Calculated properties

KSbO3 in Fd-3m, at 600 K by r2SCAN → 50% thermal conductivity accumulation frequency at 100 nm grain size 109 cm^-1, 90% thermal conductivity accumulation frequency at 100 nm grain size 565 cm^-1
Ag2InGaTe4 in I-42m, holes by r²SCAN+SOC (remark: The undoped crystal's own electrons and holes change the coefficient by 10 μV/K or more up to 10¹⁸ per cm³ at 300 K, up to 10¹⁹ at 600 K and up to 10²⁰ at 900 K, and the second set's often at heavier doping and lower temperature too. Those values, of which some even have their sign reversed, hang on the gap, and on giving electrons and holes the same relaxation time. r2SCAN usually makes a gap too narrow. HSE06 gives these bands a gap of 0.43 eV) → maximum PF/τ at 300 K 5.5 ×10¹⁰ W/(m K² s), maximum PF/τ at 600 K 22 ×10¹⁰ W/(m K² s), maximum PF/τ at 900 K 41 ×10¹⁰ W/(m K² s)
amorphous zirconium lanthanum oxynitride (Zr0.95La0.05O1.436N0.359) by r²SCAN+rVV10 (remark: a learned potential made the glass) → κ_min (Cahill-Pohl, 300 K) 1.0 W/(m·K), Cahill–Pohl κ_min in the high-temperature limit 1.2 W/(m·K), longitudinal acoustic (LA) sound velocity v_LA 5.89 km s⁻¹, transverse sound velocity v_t 3.06 km s⁻¹
Sr2LaCu6 in P6/mmm, hexagonal by r2SCAN (remark: metallic, and in good metals electrons carry most of the heat) → bulk/shear modulus ratio 2.84, compressional wave velocity 3.74 km s⁻¹, shear-wave speed c_s 1.83 km s⁻¹, v_m 2.06 km s⁻¹, T_Debye 220 K, minimum lattice thermal conductivity κ_min 0.53 W/(m·K)
BaC2S2O6F6 in C2/c, electrons by HSE06+SOC → maximum PF/τ at 300 K 9.7 ×10¹⁰ W/(m K² s), maximum PF/τ at 600 K 18 ×10¹⁰ W/(m K² s), maximum PF/τ at 900 K 22 ×10¹⁰ W/(m K² s)
C2H3O7PU in P21/c, monoclinic, P 2p3/2 level by HSE06 → electron binding energy with the valence band edge E_v taken as zero 129.98 eV
dehydrated dioptase (copper(II) metasilicate) by r2SCAN → C11 148 GPa, C12 70.9 GPa, C13 59.4 GPa, C33 128 GPa, C44 38.8 GPa, C14 18.2 GPa
hexagonal BN(0001)/TiAl(101) junction by r²SCAN+rVV10 (remark: an idealized interface; this method failed its lab check) → high-frequency (clamped-ion) inverse interface capacitance 3.3 m²/F, clamped-ion EOT penalty 1.1 Å
Ba2UF8 in I4/mmm by r²SCAN+U → E_f -4.10 eV/atom
SrInBi in Pnma, orthorhombic by r²SCAN+rVV10 → V_zz at the Sr nucleus 3.98 ×10²¹ V/m², EFG asymmetry parameter η at the Sr site 0.28, Sr quadrupolar coupling constant C_Q (absolute value) 29.3 MHz, Sr NQR frequency ν_NQR (highest line) 4.86 MHz, V_zz at the In nucleus 10.8 ×10²¹ V/m², EFG asymmetry parameter η at the In site 0.75
LiMnUS4 in Imma, orthorhombic by r2SCAN → absolute local spin moment on Mn including SOC 4.26 μ_B, absolute local spin moment on U including SOC 1.26 μ_B, net spin magnetic moment including spin–orbit interaction 5.93 μB per formula unit
Ni3CuC in Pm-3m, cubic by r2SCAN → g(E_F) 0.56 per eV per atom
SrAu9In2 in R-3m, rhombohedral by r2SCAN → average Bader volume of Sr 18.6 Å³, average Bader volume of Au 20.8 Å³, average Bader volume of In 21.5 Å³
C34H24Cl2O6 in P-1 by r²SCAN+rVV10 → m*_DOS (electrons) 8.7 m0, N_c at 300 K 6.4e+20 per cm³, spacing of the two lowest CBs 0.01 eV, hole effective mass m_h* 4.5 m0, m_dh* 4.6 m0, valence band effective density of states N_v at 300 K 2.5e+20 per cm³
Ni6Ru7Al12Te in P-4m2, tetragonal by r2SCAN → atomic volume 13.6 Å^3/atom
C26H28N4O2 in P21/c, monoclinic, at 0.5 GPa by rVV10 (remark: doubtful) → b 16.27 Å; vs measured: C26H28N4O2 (P21/c): b = 17.08 Å (single crystal, 243 K, single-crystal X-ray diffraction, on the paper's own axes)
PdCoFe4 in P4/mmm by r2SCAN → density of states within about 0.2 eV of the Fermi energy 0.678 states/eV per atom, electron spin polarization in an energy window around E_F -65.58 %, maximum site-projected spin moment 3.001 μ_B
AgTeSe3 in C2/m, monoclinic by r²SCAN+rVV10 → mean imaginary part of the interband dielectric function from 800 to 2500 nm 3.8
Ca2Au in Pnma, (101) surface, ending in CaAu over Ca by r2SCAN → workfunction 2.98 eV
Be4BPS4 in R3m, rhombohedral by HSE06 → calculated E_g^dir 4.44 eV
alpha-dinickel diphosphate, evaluated at temperature T = 300 K by r²SCAN+U → median free path ℓ of the phonons that carry heat 42 nm, median group velocity v_g of the heat carriers 3.5 km s⁻¹, median lifetime of the phonons responsible for heat conduction 9.6 ps
BaHfN2 in P4/nmm, tetragonal by r²SCAN+rVV10 → density 8.04 g cm⁻³, formation energy with respect to competing phases -111 meV per atom, atomization energy per atom 6.28 eV/atom
Ag2ZnIn2S5 in Cm, monoclinic, P-on-S substitution (P_S) by the study of a defect (r²SCAN, along one configuration coordinate) → full width at half-maximum (FWHM) of the defect-related PL band at 300 K 0.23 eV, Huang-Rhys factor of the defect 8.0
SrCa2Pd7B2 in R-3m, rhombohedral by r2SCAN → distance between the nearest palladium and boron atoms 2.16 Å, shortest Pd–Pd bond length 2.76 Å, distance between the nearest strontium and palladium atoms 3.14 Å, distance between the nearest calcium and palladium atoms 3.21 Å
Ti8RhPd3 in P4/mmm, tetragonal by r2SCAN → distance between the nearest titanium and rhodium atoms 2.69 Å, distance between the nearest titanium and palladium atoms 2.73 Å
ScSnTaO6 in P42nm, tetragonal, (100) facet, outermost layer 3 O, subsurface ScSnTa by r2SCAN → E_surf 1.32 J m⁻²
MnSbO4 in Cmmm, orthorhombic by r²SCAN+U+rVV10 shifted to the HSE06 gap → absorption threshold for vertical transitions at α = 1 μm⁻¹ 3.45 eV, calculated excess of the optical onset over the energy gap 0.08 eV, α_direct at λ = 589 nm 0.00 per μm, theoretical maximum power conversion efficiency of a 0.5 μm thick solar cell from direct absorption 1.4 %
Fe2TlSe2 in I4/mmm, tetragonal by TM → density of states within about 0.2 eV of the Fermi energy 0.499 states/eV per atom, electron spin polarization in an energy window around E_F 25.94 %, maximum site-projected spin moment 2.626 μ_B
Mg2CdHgZn2Te6 in C2, monoclinic by PBEsol → directional harmonic mean hole mass ⟨1/m_h*⟩⁻¹ 0.215 m0, G_VRH 15.11 GPa, Young's modulus E in the Hill approximation 40.50 GPa, largest normal-mode wavenumber at the simulation cell's Brillouin-zone center 272.8 cm^-1, formation energy referenced to the Imm2 phases of MgHgZnTe3 and MgCdZnTe3 0.322 meV per atom, Poisson's ratio from the Hill-averaged bulk and shear moduli 0.340
tetragonal double perovskite Sr2CdWO6, at 6 GPa by PBEsol → lowest ω_opt(Γ) (< 0 if imaginary) -80.11 cm^-1, average electronic part of the relative permittivity 4.810, static refractive index n(0) averaged over directions 2.193, double refraction (n_e − n_o) 0.011
Na3Pb2PaTe6 in C2/m, monoclinic by r²SCAN+rVV10 → energy above the convex hull 0.0 meV per atom, atomization energy per atom 3.55 eV/atom, density 6.27 g cm⁻³, formation energy per atom including spin-orbit coupling -0.899 eV/atom
C16H12CdO5 in P2/c, monoclinic by r²SCAN+rVV10 → atomic volume 9.7 Å^3/atom